Computed values

PaNi2B2C (I4/mmm), compare: mixture | RPBE | V_0 (RPBE): 11.16 Å3/atom | energy of formation E_f at the RPBE level: -0.492 eV per atom
antifluorite Be2C | PET-OMAD-S (machine-learned potential) | speed of sound (longitudinal, polycrystalline): 13.95 km s⁻¹ | polycrystalline transverse sound velocity: 9.336 km s⁻¹ | Debye characteristic temperature from elastic data: 1612 K
Ca2Ir3Al (P6_3/mmc) | r2SCAN meta-GGA | volume per atom: 18 Å3/atom
B2NP (Amm2), -1.5% uniaxial strain along [100] | r2SCAN+rVV10 | ΔE vs. the undeformed cell: 3.584 meV per atom | uniaxial stress σ (positive in tension): -7.216 GPa
Ca2Cu2ThSe5 (C2/m) | HSE06 hybrid DFT | calculated E_g^dir: 1.52 eV
AlBNAs (R3m), -1% biaxial strain in the (0001) plane | DFT (PBEsol) | lattice strain perpendicular to the (0001) planes: 0.299 %
SiO2 with the ATS framework at 305 K and 8 bar | PBE-D3(BJ) | energy ΔE above the quartz-type phase: 10.2 kJ/mol per T
Ge, at 2 GPa | PET-MAD-S 1.6 (machine-learned potential) | volume per atom: 22 Å3/atom; vs measured: Ge (Fd-3m) at ambient pressure: volume 22.64 Å³/atom (298 K, diffraction)
Au2InGa2Sn (001) (P-4m2) | r2SCAN+rVV10 | γ_surf: 0.9 J m-2
Hf3ZrO8 (P-4m2), +1.6% biaxial strain in the (110) plane, other dimensions held | DFT-LDA | calculated direct band gap: 4.266 eV
CsPd4Sb4 (001) (P2/m) | r2SCAN+rVV10 | workfunction: 2.6 eV
Cs2SnSiTe4 (I-42m) | r2SCAN+rVV10 | net magnetization: 0.0 μ_B/atom
rhombohedral Bi (R-3m) | r2SCAN+rVV10 | ρ_calc: 9.77 g cm⁻³ | E_hull (compound itself excluded from the hull): 0 meV per atom | atomisation energy per atom: 2.55 eV per atom | density of states at the Fermi energy: 0.07 per eV per atom; vs measured: density 9.78 g/cm³ (rhombohedral, 293 K), cohesive energy 2.16 eV per atom
NaBeBN2 (Fmmm) | r2SCAN meta-GGA | formation enthalpy: -1.0 eV per atom
Li2CoCuO4 (I-4m2) | PET-OMat-S (machine-learned potential) | min. optical phonon freq. at Γ (imag. as negative): 172.0 cm^-1
zincblende ZnS | DFT (PBEsol) | mean κ_lat (T = 300 K): 41.89 W/m·K | average lattice thermal conductivity of the isotopically pure crystal at room temperature: 48.42 W/m·K; vs measured: thermal conductivity 27 W/(m K) (300 K)
rutile SnO2 (P42/mnm), +1.5% biaxial strain in the (001) plane | DFT-LDA | volume per atom: 12 Å3/atom; vs measured: unstrained SnO2 (P42/mnm): volume 11.97 Å³/atom (diffraction)
In4As3Sb (P3m1) | DFT-LDA (remark: doubtful: it includes the strain energy of another functional's geometry) | formation enthalpy: -0.1 eV per atom
NiH (Fm-3m) | DFT (PBE) | DOS within ~0.2 eV of E_F: 0.421 states/eV per atom | average band velocity magnitude at E_F: 4.071 10⁵ m/s | Drude plasma energy ħω_p averaged over directions: 5.769 eV | ρ × λ (directional average): 6.907 10⁻¹⁶ Ω m²
4H-SiC crystal grown in hydrogen (10^−1 bar, 1200 °C, anion share 1) with Al incorporated at 10^17.9 cm⁻³ | VASP (PBEsol) (remark: hydrogen from H2 or its compound with the anion, whichever gives it the lower chemical potential) | log10 of the hole concentration in cm⁻³: 17.38 | dopant chemical potential relative to saturation: -0.821 eV
Li3Ca4C6N3(CN2) (Cm) | r2SCAN meta-GGA | ρ_calc: 2.27 g cm⁻³ | atomisation energy per atom: 5.38 eV per atom
Rh2BiSb (P21/m) | r2SCAN meta-GGA | B_0: 126 GPa
WMoSe4 (Pmmn), free-standing 2D crystal, 2 layers | MACE-MPA-0+D3(BJ) (machine-learned potential) | cleavage energy E_cl: 0.5 J m-2
LiBeAs (100) (P4/nmm), 7.5 Å film | HSE06 hybrid DFT | calculated direct band gap: 2.172 eV